hybrid DFT (HSE06) gives Ga₂Br₂Cl (space group P1̄, no. 2) a calculated least direct gap of 2.64 eV and a calculated band gap with spin-orbit coupling of 2.38 eV.
hybrid DFT (HSE06) predicts that Mn₂FeO₃ (space group Ibam, no. 72) has a calculated least direct gap of 2.21 eV, a density of 4.45 g/cm³ and an energy above competing phases of 42 meV/atom.
hybrid DFT (HSE06) gives Ca₂GeSe₄ (space group Ama2, no. 40) a calculated least direct gap of 2.51 eV and a calculated band gap with spin-orbit coupling of 2.49 eV.
hybrid DFT (HSE06) predicts that CuIn₂AsTe₂ (space group Imm2, no. 44) has a calculated least direct gap of 0.52 eV.
hybrid DFT (HSE06) predicts that CsYZnTe₃ (space group Cmcm, no. 63) has a calculated least direct gap of 2.14 eV.
hybrid DFT (HSE06) gives Rb₃CeDy₂S₆ (space group C2/m, no. 12) (remark: 4f levels left out) a calculated least direct gap of 2.95 eV.
hybrid DFT (HSE06) predicts that Bi12GeO20 (space group I23) has a calculated least direct gap of 4.03 eV, a density of 9.04 g/cm³ and an energy above competing phases of -5 meV/atom. In experiments on Bi12GeO20 (I23), the density is 9.2 g/cm³ (cubic, single crystal).
hybrid DFT (HSE06) predicts that Ca₆ZrS₈ (space group Fm3̄m, no. 225) has a calculated least direct gap of 3.08 eV and a calculated band gap with spin-orbit coupling of 3.04 eV.
hybrid DFT (HSE06) predicts that C₁₈H₂₈N₂O₉ (space group C2, no. 5) has a calculated least direct gap of 5.40 eV and a calculated band gap with spin-orbit coupling of 5.36 eV.
hybrid DFT (HSE06) predicts that Cs₂Li₂HfPo₄ (space group C222, no. 21) has a calculated least direct gap of 2.32 eV, a calculated band gap with spin-orbit coupling of 1.91 eV and a calculated least direct gap with spin-orbit coupling of 2.11 eV.
DFT (r2SCAN) predicts that VF₄ (space group P2₁/c, no. 14) has a calculated least direct gap of 1.57 eV.
hybrid DFT (HSE06) gives MgCo2F6 (space group R3) a calculated least direct gap of 4.80 eV.
hybrid DFT (HSE06) predicts that AgFe(SeO₄)₂ (space group C2/m, no. 12) has a calculated least direct gap of 2.47 eV.
hybrid DFT (HSE06) predicts that BaCu₂GeTe₄ (space group Ama2, no. 40) has a calculated least direct gap of 0.47 eV.
hybrid DFT (HSE06) gives Y₂MgSe₄ spinel a calculated least direct gap of 2.17 eV, a calculated band gap with spin-orbit coupling of 2.02 eV and a calculated least direct gap with spin-orbit coupling of 2.02 eV.
DFT (r2SCAN) gives ZnSe₂O₅ (space group C2/c, no. 15) a calculated least direct gap of 3.64 eV.
hybrid DFT (HSE06) predicts that Ti₂N₂S (space group P6₃/mmc, no. 194) has a calculated least direct gap of 1.46 eV, a calculated band gap with spin-orbit coupling of 0.33 eV and a calculated least direct gap with spin-orbit coupling of 1.45 eV.
r²SCANh gives Sr₂SnS₃F₂ (space group Pnma, no. 62) (single point on the r2SCAN geometry) a calculated least direct gap of 3.18 eV.
hybrid DFT (HSE06) predicts that Ag4GeTe3 (space group Cc) has a calculated least direct gap of 0.69 eV, a calculated band gap with spin-orbit coupling of 0.47 eV and a calculated least direct gap with spin-orbit coupling of 0.60 eV.
HSE06+D3 predicts that MoS2 (space group P63/mmc) has a calculated least direct gap of 2.27 eV, a calculated band gap with spin-orbit coupling of 1.22 eV, a density of 5.33 g/cm³ and an energy above competing phases of -258 meV/atom. As measured, it has a density of 4.9 g/cm³ (given as specific gravity).
hybrid DFT (HSE06) predicts that V₃MoS₆ (space group P6₃22, no. 182) has a calculated least direct gap of 0.71 eV.
hybrid DFT (HSE06) predicts that Sr₂TiRuO₆ (space group Fm3̄m, no. 225) has a calculated least direct gap of 1.47 eV.
hybrid DFT (HSE06) predicts that CrV₃O₈ (space group Cm, no. 8) has a calculated least direct gap of 0.74 eV.
hybrid DFT (HSE06) gives NaAu(IO₃)₄ (space group P2₁/c, no. 14) a calculated least direct gap of 3.64 eV, a calculated band gap with spin-orbit coupling of 3.62 eV and a calculated least direct gap with spin-orbit coupling of 3.68 eV. Measurements on NaAu(IO3)4 (P1) find a band gap of 2.6 eV.